First-principles data

| Compound | Symmetry | Case | measured | Functional | Atomic volume [Å^3/atom] |
|---|---|---|---|---|---|
| L12 Au3Pt | Pm-3m, #221 | - | - | DFT-PBEsol | 16.5 |
| β-Pd3Mg | Pm-3m, #221 | - | - | DFT-r2SCAN | 15.2 |
| BaCd | Pm-3m | - | - | DFT-PBEsol | 35.7 |
| CdSO4 | Cmcm, #63 | - | CdSO4 (Pmn21): volume = 12.12 Å³/atom (diffraction) | DFT-r2SCAN | 12.2 |
| NaSrP (sodium strontium phosphide) | P-62m, #189 | - | - | HSEsol | 24.7 |
| gamma-NH4I | - | - | - | r2SCAN+D4 | 13.5 |
| Bi2SI | R-3m, #166 | - | - | r2SCAN+rVV10 | 34.1 |
| intermetallic FeCo2Mn | P4/mmm, #123 | - | - | MEAM (force field) | 11.4 |
| RbSn2Cl5 (rubidium tin chloride) | I4/mcm, #140 | - | - | r2SCAN+rVV10 | 28.0 |
| SrLaCoO4 (strontium lanthanum cobalt oxide) | P21, #4 | - | - | r2SCAN+U | 13.4 |
| VTl2OF5 | Imm2, #44 | - | - | r2SCAN+rVV10 | 20.8 |
| intermetallic Hf2CuZn | Fm-3m, #225 | - | - | DFT-r2SCAN | 17.3 |
| LiNbO3 (lithium niobium oxide) | P21/m, #11 | - | LiNbO3 (R3c): volume = 10.61 Å³/atom (293 K, diffraction) | r2SCAN+rVV10 | 11.5 |
| NdRh2Sb2 (neodymium rhodium antimonide) | P4/nmm, #129 | - | - | DFT-r2SCAN | 21.4 |
| Co9O (cobalt oxide) | P-3m1, #164 | - | - | DFT-PBE | 11.1 |
| MgMo2O4 | Fd-3m | - | - | r2SCAN+U+rVV10 | 12.0 |
| fcc Ca | Fm-3m, #225 | at 1.5 GPa | Ca (Fm-3m) at ambient pressure: volume = 43.34 Å³/atom (diffraction) | DFT (LDA) | 35.5 |
| Ni3Sn2Te2 (nickel tin telluride) | R-3m, #166 | - | - | PET-MAD-S 1.6 (machine-learned potential) | 19.4 |
| Na3PO4 | P-43n | - | - | DFT-r2SCAN | 12.8 |
| MgCoSi (magnesium cobalt silicide) | Imma, #74 | - | - | DFT-r2SCAN | 13.3 |
| HfO2 | P42/nmc | - | HfO2 (P21/c): volume = 11.53 Å³/atom (diffraction) | WC | 10.9 |
| Cs2SiCl5F | I4mm | - | - | DFT-r2SCAN | 29.2 |
| rhombohedral FeBiO3 | R3c, #161 | - | volume = 12.48 Å³/atom (diffraction) | r2SCAN+U | 12.5 |
| MgVS2 (magnesium vanadium sulfide) | R-3m, #166 | - | - | DFT-HSE06 | 16.9 |
| Mg2TiS4 (magnesium titanium sulfide) | Cmmm, #65 | - | - | DFT-HSE06 | 19.3 |
| HgBO2 | C2 | - | - | r2SCAN+rVV10 | 16.6 |
| Li4AlH3O2 | R-3m | - | - | r2SCAN+D4 | 8.0 |
| Y3Ni2BC4 | I4mm | no spin | - | DFT-r2SCAN | 12.8 |
| KLiS (potassium lithium sulfide) | P213, #198 | - | - | DFT-r2SCAN | 23.7 |
| CoMnFeO4 (cobalt manganese iron oxide) | Imma, #74 | - | - | r2SCAN+U | 10.8 |
| Mg3As2Cl12 | P3 | - | - | r2SCAN+rVV10 | 26.2 |
| GaTeCl | Pnnm, #58 | - | volume = 28.80 Å³/atom (diffraction) | vdW-DF-cx | 28.5 |